Task: estimate the DFT-HSE06 result for α-Cs3Sb2Cl9 [P-3m1].
Answer: computed Eg 2.90 eV
Measurements on Cs3Sb2Cl9 (P-3m1) find an optical gap of 3.09 eV (powder).

Q: What does DFT-HSE06 give for Heusler InCu₂Y?
A: The computed Eg is 0.00 eV.

Q: What does r²SCAN+D4 give for BiLaLi₂Se₄ [P2/m]?
A: The computed Eg is 1.75 eV.

Q: What does DFT-HSE06 give for CsNaAl2Te2S2 [C2/c]?
A: The computed Eg is 2.91 eV.

Q: What does DFT-HSE06 give for BaWN3 [C2/m]?
A: The computed Eg is 2.05 eV.

Q: What does DFT-HSE06 give for Mg2ZrS4 [C2/m]?
A: The computed Eg is 2.16 eV.

Task: estimate the DFT (LDA) result for Al3BNP3 [Cm] (-1% biaxial strain in the (010) plane).
Answer: computed Eg 0.30 eV

Q: What does DFT-HSE06 give for SrH4P2O6 [P-1]?
A: The computed Eg is 8.43 eV.